Computed values

Calculations on damiaoite (PtIn₂) with PBEsol yield a volume per atom of 22 Å^3/atom. Measurements on it find a volume of 21.48 Å³/atom (diffraction).
With r2SCAN+rVV10, we obtain for LiYI₃ (P2₁/m, #11) a volume per atom of 34 Å^3/atom.